{"formula": "RbBiS₂", "sg": "C2/c, #15", "xc": "r2SCAN+rVV10", "formation energy [eV atom⁻¹]": -0.9}
{"formula": "SeO₂", "sg": "P6₃/m, #176", "xc": "r2SCAN+rVV10", "cell volume per atom [A^3/atom]": 16, "lab value": "SeO2 (P42/mbc): volume 14.65 Å³/atom (173 K, diffraction)"}
{"formula": "Y₂Ru₂I", "sg": "P6₃/mmc, #194", "xc": "r2SCAN+rVV10", "cell volume per atom [A^3/atom]": 26}
{"formula": "Pt₄TeS₃", "sg": "I4̄2m, #121", "xc": "PBEsol", "remark": "doubtful: the gap is so narrow that the bands may be inverted", "conduction-band effective mass [m0]": 0.85}
{"formula": "Zn(CN)(NH₂)", "sg": "Pmc2₁, #26", "xc": "r2SCAN+rVV10", "density [g/cm3]": 2.60, "signed distance to the hull of all other phases (positive above) [meV atom⁻¹]": 100, "E_coh [eV atom⁻¹]": 4.12}
{"formula": "rocksalt CsCl", "xc": "r2SCAN", "calculated VBM–CBM gap [eV]": 5.6, "lab value": "CsCl (Pm-3m): band gap 8.2 eV"}
{"formula": "NiRuP₄", "sg": "P2₁, #4", "xc": "HSE06", "calculated minimum direct energy gap [eV]": 0.66}
{"formula": "Na₃As", "sg": "P6₃cm, #185", "xc": "HSEsol", "formation energy [eV atom⁻¹]": -0.5, "lab value": "formation enthalpy -200 kJ/mol (powder, experimental enthalpy quoted from thermochemical tables)"}